Simulation summary

dolomite-type SrMgC₂O₆, -2% (0001) biaxial strain | PBEsol | static dielectric constant: 9.1
monoclinic BiGa₂AlO₆ [C2/c] | r2SCAN (remark: has imaginary modes) | static dielectric constant: 23.4
C [Fd-3m], -1.5% biaxial strain in the (110) plane | PBEsol | static dielectric constant: 5.8 [measured: unstrained C (Fd-3m): static permittivity 5.7 (roughly)]
AgHg2AlTe4 [I-42m] | r2SCAN and r2SCAN+rVV10 | static dielectric constant: 17.2
tetragonal MgBeTe₂ [I4̄2d] | r2SCANh | static dielectric constant: 7.9
cubic Ra₂LaPO₆ [Fm3̄m] | PBEsol | static dielectric constant: 22.1
cubic SrY₂O₄ [Fd3̄m] | GAM | static dielectric constant: 15.9 [measured: SrY2O4 (Pnma): static permittivity 15.4 (polycrystal, microwave measurement at 11 GHz)]
monoclinic LiHSO₄ [P2₁/c] | r2SCAN and r2SCAN+rVV10 | static dielectric constant: 4.7
ScCd2BiO6 [R3] | PBEsol (remark: doubtful) | static dielectric constant: 20.1
triclinic Sm₃AuO₆ [P1̄] | HSE06 | static dielectric constant: 15.9
2H-CrS2 [P63/mmc] | r2SCAN+rVV10 and PBEsol+U | static dielectric constant: 25.0
rhombohedral SrSiF [R3̄m] | r2SCAN | static dielectric constant: 12.7
Gd3(SeO3)4F [P63mc] | r2SCAN and HSE06 (remark: has imaginary modes) | static dielectric constant: 7.5
Cs2PbI4 [C2/m] | PBEsol | static dielectric constant: 11.7
monoclinic Sr₂Ca(BO₃)₂ [C2/m] | r2SCAN | static dielectric constant: 11.5
brannerite-type CdV₂O₆ | r2SCAN | static dielectric constant: 19.2
tetragonal NaLiCdTiO₄ [I4̄], -1.5% (001) biaxial strain | r2SCAN | static dielectric constant: 7.4
tetragonal BaWS₄ [I4₁/amd] | r2SCAN | static dielectric constant: 8.5
rhombohedral WTeO₆ [R3̄] | r2SCAN | static dielectric constant: 34.4
tetragonal Mg₂GeO₄ [I4̄2d] | r2SCAN | static dielectric constant: 8.5
rhombohedral NaBiSn₂O₆ [R3] | PBEsol | static dielectric constant: 19.2
orthorhombic MnVSb₂O₈ [Cmmm] | r2SCAN+U and HSE06 | static dielectric constant: 11.7
TlVO2(SO4)·3H2O [P21] | r2SCAN | static dielectric constant: 8.6
Gd3Ga5O12 [Ia-3d] | r2SCAN and HSE06 | static dielectric constant: 12.8 [measured: static permittivity 12.08 (garnet, single crystal, 298 K)]